Simulation summary

Q: What does HSE06 give for RbFeSeS (No. 12)?
A: The computed smallest valence-to-conduction band separation at the same k-point is 2.26 eV.

Task: estimate the HSE06 result for Sr₂Ta₂O₇ (strontium pyrotantalate) (No. 63).
Answer: computed smallest valence-to-conduction band separation at the same k-point 4.46 eV
As measured, Sr2Ta2O7 (Cmcm) has a band gap of 4.6 eV (powder).

Q: What does HSE06 give for MgNiP₂O₇ (No. 1)?
A: The computed smallest valence-to-conduction band separation at the same k-point is 5.03 eV, the volumetric mass density is 3.62 g/cm3 and the energy relative to competing phases is 19 meV/atom.

Q: What does HSE06 give for LaCeBeN3 (P21/m)?
A: The computed smallest valence-to-conduction band separation at the same k-point is 1.56 eV and the computed E_g (with SOC) is 1.44 eV.

Q: What does HSE06 give for C₁₃H₁₂Br₂N₂Zn (No. 2)?
A: The computed smallest valence-to-conduction band separation at the same k-point is 2.55 eV and the computed E_g (with SOC) is 2.50 eV.

Q: What does HSE06 give for BaBiO₂I (No. 63)?
A: The computed smallest valence-to-conduction band separation at the same k-point is 4.22 eV, the computed E_g (with SOC) is 3.72 eV and the computed minimum vertical band gap in the presence of SOC is 3.83 eV.

Q: What does r2SCAN+rVV10 give for NaPaS₃ (No. 148)?
A: The computed smallest valence-to-conduction band separation at the same k-point is 2.29 eV and the computed E_g (with SOC) is 2.09 eV.

Task: estimate the HSE06 result for K2TbYSe4 (P2/m) (remark: 4f levels left out).
Answer: computed smallest valence-to-conduction band separation at the same k-point 2.72 eV

Task: estimate the HSE06 result for Ag4HfSe4 (I-42m).
Answer: computed smallest valence-to-conduction band separation at the same k-point 2.32 eV, computed E_g (with SOC) 1.81 eV and computed minimum vertical band gap in the presence of SOC 2.29 eV

Q: What does HSE06 give for CaRhF₆ (No. 149)?
A: The computed smallest valence-to-conduction band separation at the same k-point is 2.37 eV.

Task: estimate the r2SCAN+rVV10 result for NH₄HPO₃F (No. 2).
Answer: computed smallest valence-to-conduction band separation at the same k-point 6.31 eV

Task: estimate the HSE06 result for Rb3Zn2VF9 (P-3m1).
Answer: computed smallest valence-to-conduction band separation at the same k-point 3.07 eV

Q: What does r2SCAN+U give for Sr₂YMnO₅ (No. 12)?
A: The computed smallest valence-to-conduction band separation at the same k-point is 1.94 eV.

Q: What does HSE06 give for Rb3Ho(BO3)2 (P-3m1) (remark: 4f levels left out)?
A: The computed smallest valence-to-conduction band separation at the same k-point is 4.36 eV.

Q: What does HSE06 give for K₂EuIrO₆ (No. 225)?
A: The computed smallest valence-to-conduction band separation at the same k-point is 0.60 eV.

Task: estimate the HSE06 result for FeVAsO₆ (No. 102).
Answer: computed smallest valence-to-conduction band separation at the same k-point 2.97 eV

Q: What does HSE06 give for NaBa₂Fe₂N₃ (No. 15)?
A: The computed smallest valence-to-conduction band separation at the same k-point is 1.57 eV.

Q: What does HSE06 give for KEu(NH₂)₃ (No. 14)?
A: The computed smallest valence-to-conduction band separation at the same k-point is 0.71 eV.

Q: What does HSE06 give for BiP₇ (No. 198)?
A: The computed smallest valence-to-conduction band separation at the same k-point is 2.17 eV, the computed E_g (with SOC) is 1.85 eV and the volumetric mass density is 2.79 g/cm3.

Q: What does HSE06 give for La₂Se₂S (No. 72)?
A: The computed smallest valence-to-conduction band separation at the same k-point is 0.99 eV and the computed E_g (with SOC) is 0.95 eV.

Q: What does HSE06 give for LiCuPaTe₃ (No. 63)?
A: The computed smallest valence-to-conduction band separation at the same k-point is 0.91 eV.

Task: estimate the HSE06 result for Sr₃B₈O₁₃F₄ (No. 8).
Answer: computed smallest valence-to-conduction band separation at the same k-point 9.26 eV and computed E_g (with SOC) 8.89 eV

Q: What does HSE06 give for α′-NaV₂O₅?
A: The computed smallest valence-to-conduction band separation at the same k-point is 1.55 eV.
Measurements on it find an optical gap of 0.9 eV (single crystal, 300 K, ellipsometry).

Q: What does HSE06 give for TbYGeBr₂ (No. 156) (remark: 4f levels left out)?
A: The computed smallest valence-to-conduction band separation at the same k-point is 0.91 eV.